C-type Gd2O3: calculated and measured properties

Bulk modulus: measured: 125 GPa (powder, equation of state); 118 GPa (cubic C-type, Birch-Murnaghan fit with free pressure derivative 13.9, uncertainty 21 GPa, high-pressure XRD); 188 GPa (C-type cubic, B0' fixed at 4) | calculated: DFT (r2SCAN) 142 GPa
Lattice constant a: measured: 10.82 Å (cubic, powder XRD); 10.813 Å | calculated: r2SCAN+rVV10 10.77 Å; revPBE 10.92 Å; DFT (r2SCAN) 10.8 Å; BEEF-vdW 10.92 Å; DFT (LDA) 10.62 Å; vdW-DF2 11.04 Å; hybrid DFT (HSE06) 10.8 Å; DFT (PBE) 10.85 Å; HSEsol 10.72 Å; optB86b-vdW 10.79 Å; r2SCAN+D4 10.78 Å; PBE0 10.8 Å; DFT (PBEsol) 10.72 Å; B3LYP 10.9 Å
Highest zone-center phonon (calculated without LO-TO splitting): measured: 569 cm⁻¹ (powder, Raman) | calculated: DFT (r2SCAN) 567 cm⁻¹; DFT (PBEsol) 557 cm⁻¹
Shear modulus: measured: 55 GPa (cubic, 293 K) | calculated: DFT (r2SCAN) 59 GPa
Density: measured: 7.407 g/cm³ (body-centred cubic, 288 K); 7.41 g/cm³ (288 to 298 K); 7.61 g/cm³; 7.618 g/cm³ (cubic) | calculated: DFT (r2SCAN) 7.64 g/cm³; DFT (PBEsol) 7.816 g/cm³; DFT (PBE) 7.533 g/cm³; hybrid DFT (HSE06) 7.64 g/cm³
Electronic dielectric constant: measured: 4.41 (square of refractive index) | calculated: r2SCAN shifted to the HSE06 gap 3.82; hybrid DFT (HSE06) 3.73; HSE06, on the structure from r2SCAN 3.74; DFT (PBEsol) 4.53
Static dielectric constant: measured: 12 (approximate); 14 (cubic anti-bixbyite) | calculated: DFT (PBEsol) 15.5
Curie-Weiss temperature: measured: -17 K; -18 K | calculated: DFT (r2SCAN) -29 K
Poisson's ratio: measured: 0.276 (cubic, 293 K) | calculated: DFT (r2SCAN) 0.32